Computed values

At the r²SCAN+rVV10 level, tetragonal Sc2RbHTe2 [P4/mmm] shows a density of 4.49 g/cm³, an energy above competing phases of 26 meV/atom, a cohesive energy of 3.92 eV/atom and a states at Fermi level of 0.23 per eV per atom. According to DFT (r2SCAN), trigonal MgBaAsH [P3m1] (remark: without LO-TO splitting) has a top optical phonon of 998 cm-1. According to DFT-PBEsol, Hf2Re3Ir [P63/mmc] has a net moment of 0.00 μB/atom. According to r²SCAN+U, orthorhombic cobalt protactinium oxide CoPa2O6 [Immm] has a density of 9.25 g/cm³. At the PET-MAD-S 1.6+D3(BJ) (machine-learned potential) level, tetragonal In2BAlN4 [I-4] shows an energy of formation of -0.64 eV/atom. At the r²SCANh level, orthorhombic intermetallic MgTlBi [Pnma] shows a theoretical least direct gap of 0.49 eV and a density of 8.11 g/cm³. According to DFT (r2SCAN), monoclinic barium iron nitride Ba8Fe3N8 [C2/m] has a volume of 22.2 Å³/atom. At the r²SCAN+rVV10 level, RbCuO [I4/mmm] shows an energy of formation of -1.07 eV/atom. At the DFT-PBEsol level, Al2PAs [P3m1] shows a lattice constant a of 3.934 Å, a lattice constant c of 6.464 Å, a density of 3.065 g/cm³ and a mean distance to the nearest neighbour of 2.395 Å. According to DFT (r2SCAN), cubic Pd [Fm-3m] (uniaxial strain ∥ [001]: +2.4%, transverse dimensions constant) has a resistivity times mean free path, ρλ (in the basal plane) of 4.499 10⁻¹⁶ Ω m², a resistivity times mean free path, ρλ (along c) of 4.390 10⁻¹⁶ Ω m², an energy relative to the unstrained cell of 5.471 meV/atom and a uniaxial stress, positive in tension of 4.758 GPa. According to r²SCAN+D4, triclinic VOIBr6 [P-1] has a net moment of 0.00 μB/atom. According to hybrid DFT (HSE06), triclinic ReRb3NCl5 [P1] has a theoretical least direct gap of 2.45 eV. According to DFT-PBEsol, rutile-type RuO2 (ε_biax = +2% in the (001) plane) has a strain normal to the (001) plane of -1.549 %. According to PBE+U, tetragonal Cu2FCl [P4/mmm] has a volume of 14.3 Å³/atom. At the r²SCAN+D3(BJ) level, tetragonal GeS2 [P4_2/nmc] shows a theoretical band gap of 1.57 eV. In experiments on GeS2 (phase not stated), the band gap is 3.4 eV. At the hybrid DFT (HSE06) level, triclinic KC2O3F3 [P1] shows a theoretical least direct gap of 7.81 eV. At the r²SCAN+rVV10 level, orthorhombic barium gallium telluride BaGa2Te4 [Cccm] shows a lowest optical vibration at Γ of 29 cm⁻¹ and a highest vibration at Γ, with the longitudinal shift of 237 cm⁻¹. According to DFT (r2SCAN), monoclinic praseodymium scandium rhodium oxide Pr4Sc3Rh5O18 [P2_1] has a volume of 11.8 Å³/atom. According to PET-OMat-S (machine-learned potential), B2 RuTi (ε_biax = +2% in the (110) plane) (remark: without LO-TO splitting) has a top optical phonon of 209 cm-1. At the DFT-PBE level, cubic titanium hydride TiH3 [Fm-3m] shows a volume of 5.6 Å³/atom. At the DFT (r2SCAN) level, orthorhombic rubidium manganese chromium sulfide RbMnCrS2 [Cccm] shows a net moment of 0.00 μB/atom. According to MACE-MPA-0 (machine-learned potential), cubic intermetallic HfRh3 [Pm-3m] ((001)-plane biaxial strain: -3.6%, cell clamped out of plane) has an energy relative to the unstrained cell of 62.42 meV/atom and a mean in-plane stress, positive in tension of -19.87 GPa. According to DFT-PBEsol, trigonal intermetallic TiAg [P-3m1] has a density of 7.740 g/cm³, a mean distance to the nearest neighbour of 2.803 Å, a lattice constant a of 2.891 Å, a lattice constant c of 9.234 Å and a mean distance from the Ag site to its 12 nearest neighbours of 2.893 Å. According to DFT (r2SCAN), hexagonal BaSb2O6 [P6_3/mcm] has a density of 5.55 g/cm³, an energy above competing phases of -158 meV/atom and a cohesive energy of 4.73 eV/atom. At the DFT-PBE level, monoclinic chromium phosphide CrP4 [C2/c] shows a shear modulus of 100 GPa and a Young's modulus of 237 GPa. At the DFT (r2SCAN) level, rhombohedral NiCuSmCaO6 [R3] shows an energy of formation of -2.04 eV/atom. According to r²SCAN+D3(BJ), zinc-blende CdTe [F-43m] (+0.75% biaxial strain in the (111) plane) has an energy relative to the unstrained cell of 0.884 meV/atom and a mean in-plane stress, positive in tension of 0.547 GPa. At the DFT-PBE level, CsCl-type MoTa shows a density of states within about 0.4 eV of the Fermi level of 0.719 states/eV per atom and an energy of mixing from Mo and Ta in the Im-3m structure of -189.8 meV/atom. At the r²SCAN+rVV10 level, cubic ordered GaAs0.75P0.25 [P-43m] shows a mean mass of the heavier carrier of 0.37 mₑ. At the r²SCAN+rVV10 level, LuOBr [P4/nmm] shows a volume of 19.4 Å³/atom. As measured, it has a volume of 19.73 Å³/atom (293 K, diffraction). According to DFT (r2SCAN), cubic intermetallic TiRh3 [Pm-3m] has a volume of 14.0 Å³/atom. In experiments on it, the volume is 13.96 Å³/atom (diffraction). According to PET-OMAD-S (machine-learned potential), cubic ruthenium selenide RuSe2 [Pa-3] has a volume of 17.2 Å³/atom. When it is measured, the volume is 17.42 Å³/atom (diffraction).